Calculated properties

AM05 predicts that a neutral Ni vacancy defect in Ni2HfGe2 (I4/mmm) (pure-element reservoirs, 25-atom supercell) (remark: doubtful: it includes the strain energy of another functional's geometry) has a defect formation energy of 0.47 eV.
DFT (r2SCAN) predicts that ScZrIn (P63/mmc) has a resistivity times mean free path along worst axis of 54.7 ×10⁻¹⁶ Ω m².
DFT (r2SCAN) predicts that alpha-Fe2O3 (R-3c) has a density of 5.32 g/cm³, an energy above competing phases of -80 meV/atom and a cohesive energy of 5.26 eV/atom. Measurements on Fe2O3 (R-3c) find a density of 5.3 g/cm³ (native mineral) and a cohesive energy of 4.97 eV per atom.
r2SCAN+rVV10 predicts that CrB(021) (Cmcm) on top of Ca2SnO4(010) (Pbam), fit 4 has a shortest distance across of 1.84 Å and an interface dipole of 0.248 eV.
r2SCANh gives SrCa4O5 (C2/m) an energy of formation of -3.15 eV/atom.
DFT (r2SCAN) gives Pb2OsO5(OH) (Cm) a distance to the next valence band of its spin of 1.08 eV.
r2SCAN+rVV10 predicts that Mo0.5W0.5Te2 on PtSe2 has a binding energy of 16.20 meV/Å², a spacing of 3.65 Å and an interface dipole of -0.197 eV.
r2SCAN with HSE06 band edges predicts that a Ba vacancy defect in double perovskite Ba2InTaO6 (at the allowed chemical potentials that minimize its formation energy) (remark: further charges may be stable) has a formation energy with Fermi level at valence band top (charge +2) of 3.81 eV, a formation energy with Fermi level at valence band top (charge 0) of 4.56 eV, a formation energy with Fermi level at valence band top (charge -1) of 4.75 eV and a formation energy with Fermi level at valence band top (charge -2) of 5.54 eV.
r2SCAN with HSE06 band edges predicts that C on O's site in Ag25Bi3O18 (P-3) (site 6g at 0.08 0.17 0.7, in equilibrium with the phases into which the crystal would decompose) (remark: further charges may be stable) has a formation energy with Fermi level in mid gap of 5.96 eV.
DFT (r2SCAN) predicts that MgPt3(SO4)6 (R3) has an other spins edge below the valence band top of 0.69 eV and an other spins edge above the conduction band bottom of 0.01 eV.
DFT (r2SCAN) gives Ag2ZnSiO4 (I-4) a mean phonon frequency (Ag) of 72 cm-1, a mean phonon frequency (Zn) of 183 cm-1, a mean phonon frequency (Si) of 563 cm-1 and a mean phonon frequency (O) of 467 cm-1.
r2SCAN+rVV10 gives Na2Te (Fm-3m) a volume of 31.6 Å³/atom. In the lab, it shows a volume of 32.42 Å³/atom (diffraction).
r2SCAN+U gives SrMoSiO5 (C2/c) an electron density of states mass of 8.9 m_e, an effective density of conduction states at 300 K of 6.6e+20 per cm³, a distance to the next conduction band of its spin of 0.00 eV, a hole mass of 0.76 m_e, a hole density of states mass of 6.6 m_e and an effective density of valence states at 300 K of 4.3e+20 per cm³.
r2SCAN+rVV10 predicts that Cu2As4S3Cl2 (P21/m) has a bulk over shear modulus of 1.89, a longitudinal sound speed of 3.24 km/s, a transverse sound speed of 1.81 km/s, a mean sound speed of 2.01 km/s, a Debye temperature of 213 K and a minimum lattice thermal conductivity of 0.48 W/(m K).
DFT (r2SCAN) gives Sc4GeAs3 (Pm-3m) an electrons per atom (filled shells, As 4s) of 1.6, a band centre from the Fermi level (filled shells, As 4s) of -10.38 eV, an electrons per atom (filled shells, As 4p) of 4.0 and a band centre from the Fermi level (filled shells, As 4p) of -2.28 eV.
r2SCAN with HSE06 band edges predicts that a Se substitutional on P in Ag2Cd3P10 (R3m) (9b position, fractional coordinates 0.18, 0.82, 0.24, optimal growth conditions for forming the defect) has a formation energy with Fermi level in mid gap of 1.37 eV.
Boltzmann equation in r2SCAN predicts that delafossite CuGaO2 (R-3m) has a ratio of the best direction's lattice thermal conductivity to the worst's at 300 K by the Boltzmann equation in r2SCAN of 1.85, a lattice thermal conductivity in its worst direction at 300 K by the Boltzmann equation in r2SCAN of 23.24 W/(m K), a mean width of the phonons, as a share of their frequency, in r2SCAN at 300 K of 1.7 % and a mean lattice thermal conductivity at 300 K by the Boltzmann equation in r2SCAN of 29.82 W/(m K).
DFT (r2SCAN) predicts that Sr6N3H2I (P-3m1) has a nearest neighbours (Sr–N) of 2.61 Å, a nearest neighbours (Sr–H) of 2.86 Å and a nearest neighbours (Sr–I) of 3.44 Å.
DD-RSH-CAM predicts that a P vacancy defect in Zn2Si2AsP3 (C2) (Wyckoff position 2b at (0, 0.74, 0.5)) has a transition level above valence band (+1/0) of 0.79 eV, a transition level below conduction band (+1/0) of 1.14 eV, a transition level above valence band (0/-1) of 0.87 eV and a transition level below conduction band (0/-1) of 1.06 eV.
DFT (r2SCAN) gives VGaAl2 (I4/mmm) an elastic constant (C11) of 248 GPa, an elastic constant (C12) of 109 GPa, an elastic constant (C13) of 48.1 GPa, an elastic constant (C33) of 285 GPa, an elastic constant (C44) of 103 GPa and an elastic constant (C66) of 149 GPa.
r2SCAN+rVV10 and r2SCAN gives BaB2Se4 (Cc) an electron Frohlich coupling of 2.85, an electron polaron binding of 48 meV, an electron polaron mass of 2.3 m_e, a hole Frohlich coupling of 3.00, a hole polaron binding of 51 meV and a hole polaron mass of 2.5 m_e.
DFT (r2SCAN) predicts that Pd3Cu2In2 (C2/m) has a permittivity at 633 nm (ε1) of -8.3 and a permittivity at 633 nm (ε2) of 9.2.
hybrid DFT (HSE06) gives Se vacancy in Y2ZnSe4 (Fd-3m) (remark: further charges may be stable) a transition level above valence band (+2/+1) of 1.00 eV, a transition level below conduction band (+2/+1) of 0.06 eV, a transition level above valence band (+1/0) of 1.04 eV and a transition level below conduction band (+1/0) of 0.01 eV.
r2SCAN with HSE06 band edges gives interstitial W in Si2(CN2)N2 (Aea2) (chemical potentials set by the host's decomposition products) (remark: further charges may be stable) a formation energy with Fermi level at valence band top (charge +4) of 2.05 eV, a formation energy with Fermi level at valence band top (charge +3) of 1.60 eV, a formation energy with Fermi level at valence band top (charge +2) of 1.95 eV, a formation energy with Fermi level at valence band top (charge +1) of 3.04 eV, a formation energy with Fermi level at valence band top (charge 0) of 4.96 eV and a formation energy with Fermi level at valence band top (charge -1) of 9.01 eV.